According to DFT (PBEsol), thiogallate-type Al2CdS4 has an atomic volume of 22.1 A^3/atom. Measurements on it find a volume of 22.82 Å³/atom (diffraction). At the r2SCAN+U level, AlNi2Na3O6 (space group C2/m) shows an atomic volume of 9.7 A^3/atom. At the SCAN level, B2 NiGa (space group Pm-3m) shows an atomic volume of 11.8 A^3/atom. Experimentally, NiGa (Pm-3m) has a volume of 12.09 Å³/atom (diffraction). According to PBE+D3(BJ), WAsBr (space group P-6m2) has an atomic volume of 19.2 A^3/atom. According to r2SCAN+rVV10, CuNa2KO2 (space group I4mm) has an atomic volume of 16.5 A^3/atom. According to DFT (r2SCAN), TiSrGeO5 (space group C2/c) has an atomic volume of 12.8 A^3/atom. Experimentally, TiSrGeO5 (P21/c) has a volume of 12.75 Å³/atom (diffraction). According to MACE-MPA-0 (machine-learned potential), NbTiO4 (space group I-4m2) (uniaxially strained by +4.5% along [001]) has an atomic volume of 12.8 A^3/atom. At the DFT (PBE) level, Ca2MgTeO6 (space group P21/c) shows an atomic volume of 12.1 A^3/atom. At the DFT (PBE) level, Cs4PTe (space group P-3m1) shows an atomic volume of 51.1 A^3/atom. According to DFT (PBE), 2H-Si0.5Ge0.5 (ε_biax = +1.2% in the (0001) plane) has an atomic volume of 22.6 A^3/atom. At the Stillinger-Weber (force field) level, Zn2TeS (space group P-4m2) shows an atomic volume of 24.2 A^3/atom. At the r2SCAN+rVV10 level, AgLaBaBr6 (space group P-6) shows an atomic volume of 29.8 A^3/atom.